First-principles data

| Compound | Symmetry | Functional | Result | experiment |
|---|---|---|---|---|
| FeCrO2Cl2 | Pmm2 | r2SCAN+U+rVV10 | E_hull 28 meV per atom; calculated density 3.62 g/cc | - |
| triclinic PbFeBrCl4 | P-1, triclinic | r2SCAN+U+rVV10 | E_hull 73 meV per atom; calculated density 3.86 g/cc; DFT+SOC formation energy -1.020 eV per atom | - |
| MgAl2Cl8 | C2/c | r2SCAN+rVV10 | E_hull 20 meV per atom; E_coh per atom 3.74 eV per atom; calculated density 2.16 g/cc | - |
| orthorhombic BWO | Cmc2_1, orthorhombic | DFT (r2SCAN) | E_hull 6 meV per atom; E_coh per atom 5.12 eV per atom; calculated density 9.43 g/cc; DFT+SOC formation energy -1.727 eV per atom | Bi2WO6 (Pca21): density 9.5 g/cm³, formation enthalpy -1441 kJ/mol, or -1.659 eV/atom (oxide-melt solution calorimetry) |